Calculated properties

Experimentally, MgTl (Pm-3m) has a volume of 23.88 Å³/atom (diffraction). With PBEsol, at 300 K with vibrations, we obtain for CsCl-type MgTl an atomic volume at 300 K with phonon contributions (PBEsol) of 24.38 A^3/atom.
With PBEsol, at 300 K with vibrations, we obtain for LaRu4P12 [Im-3] an atomic volume at 300 K with phonon contributions (PBEsol) of 15.35 A^3/atom.
With PBEsol, at 300 K with vibrations, we obtain for Mg3CuAl3Si2 [No. 189] an atomic volume at 300 K with phonon contributions (PBEsol) of 17.06 A^3/atom.
Calculations on Ir5Zn2SiB2 [No. 127] with PBEsol, at 300 K with vibrations yield an atomic volume at 300 K with phonon contributions (PBEsol) of 12.39 A^3/atom.
With PBEsol, at 300 K with vibrations, we obtain for Rh3Te4 [No. 12] an atomic volume at 300 K with phonon contributions (PBEsol) of 21.63 A^3/atom.
With PBEsol, at 300 K with vibrations, we obtain for Ti2BC [No. 164] an atomic volume at 300 K with phonon contributions (PBEsol) of 10.56 A^3/atom.
With PBEsol, at 300 K with vibrations, we obtain for Cs2NaRhF6 [No. 225] an atomic volume at 300 K with phonon contributions (PBEsol) of 16.97 A^3/atom.
Calculations on D022 titanium trialuminide [No. 139] with PBEsol, at 300 K with vibrations yield an atomic volume at 300 K with phonon contributions (PBEsol) of 15.76 A^3/atom.
With PBEsol, at 300 K with vibrations, we obtain for full-Heusler Fe2NbAl an atomic volume at 300 K with phonon contributions (PBEsol) of 12.61 A^3/atom.
With PBEsol, at 300 K with vibrations, we obtain for DyRhBi [No. 216] an atomic volume at 300 K with phonon contributions (PBEsol) of 23.82 A^3/atom.
With PBEsol, at 300 K with vibrations, we obtain for CeRuC2 [No. 63] an atomic volume at 300 K with phonon contributions (PBEsol) of 13.13 A^3/atom.
Calculations on Sc4Ir7Si6 [No. 229] with PBEsol, at 300 K with vibrations yield an atomic volume at 300 K with phonon contributions (PBEsol) of 15.08 A^3/atom.
With PBEsol, at 300 K with vibrations, we obtain for SrLaAlO4 [I4mm] an atomic volume at 300 K with phonon contributions (PBEsol) of 12.66 A^3/atom.
With PBEsol, at 300 K with vibrations, we obtain for LaRu6Pd2Ga8 [No. 139] an atomic volume at 300 K with phonon contributions (PBEsol) of 15.28 A^3/atom.
Calculations on Li3DySb2 [No. 164] with PBEsol, at 300 K with vibrations yield an atomic volume at 300 K with phonon contributions (PBEsol) of 20.90 A^3/atom.
With PBEsol, at 300 K with vibrations, we obtain for Cu4HfS4 [P-43m] an atomic volume at 300 K with phonon contributions (PBEsol) of 17.90 A^3/atom.